Electron affinity
- sodium: 0.55 eV
- magnesium: no stable anion
- aluminum: 0.43 eV
- silicon: 1.39 eV